Simulation summary

crystal & space group & case & experimental value & method & result \\
\hline
LaGeSi & #194 & - & - & PET-OMAD-S (machine-learned potential) & lowest optical phonon frequency at Γ (imaginary shown as negative) 72.13 cm⁻¹ \\
InNaO2 & #166 & - & - & GGA-PBEsol & lowest optical phonon frequency at Γ (imaginary shown as negative) 146.6 cm⁻¹; average lattice thermal conductivity at 300 K 9.877 W/mK; basal-plane (⊥ c) lattice thermal conductivity at T = 300 K 12.48 W/mK; orientation-averaged phonon thermal conductivity at 300 K for isotopically pure material 9.888 W/mK \\
Ti3NbSi4 & #47 & - & - & PET-OMAD-S (machine-learned potential) & lowest optical phonon frequency at Γ (imaginary shown as negative) -34.64 cm⁻¹ \\
CaMgSi2O6 & R-3 & - & CaMgSi2O6 (C2/c): linear thermal expansion coefficient 11.1 10⁻⁶/K (single crystal, 297 to 1273 K, high-temperature single-crystal X-ray diffraction), linear thermal expansion coefficient 7.2 10⁻⁶/K (300 K, powder X-ray diffraction), linear thermal expansion coefficient 6.46 10⁻⁶/K (single crystal, along c, 297 to 1273 K, high-temperature single-crystal X-ray diffraction); CaMgSi2O6 (diopside, C2/c): Grüneisen parameter 0.9 (at normal volume (V/V0 = 1)) & GGA-PBEsol & lowest optical phonon frequency at Γ (imaginary shown as negative) 157.4 cm⁻¹; average electronic part of the relative permittivity 2.928; average linear thermal expansion coefficient at 300 K 6.658 10⁻⁶/K; α⊥c(300 K) 6.104 10⁻⁶/K; linear thermal expansion coefficient parallel to the c axis at 300 K 7.764 10⁻⁶/K; Grüneisen parameter at 300 K 1.042 \\
TaVN2 & Pmm2 & -3% uniaxial strain along [100] & - & GGA-PBE & lowest optical phonon frequency at Γ (imaginary shown as negative) 234.4 cm⁻¹ \\
rocksalt TiC & #225 & +3.38% shear deformation between [110] and [001] & - & GGA-PBEsol & lowest optical phonon frequency at Γ (imaginary shown as negative) 521.6 cm⁻¹; λep 0.192; electron mean free path (EMFP) at 300 K 22.52 nm \\
Nowotny–Juza ZnLiN & - & biaxial ε∥ = -1.5%, (111) plane & - & GGA-PBEsol & lowest optical phonon frequency at Γ (imaginary shown as negative) 332.2 cm⁻¹; average lattice thermal conductivity at 300 K 16.33 W/mK; basal-plane (⊥ c) lattice thermal conductivity at T = 300 K 16.67 W/mK; lattice thermal conductivity κL along c at 300 K 15.65 W/mK; orientation-averaged phonon thermal conductivity at 300 K for isotopically pure material 19.25 W/mK \\
CaCd2P2 & P-3m1 & - & - & GGA-PBEsol & lowest optical phonon frequency at Γ (imaginary shown as negative) 76.12 cm⁻¹ \\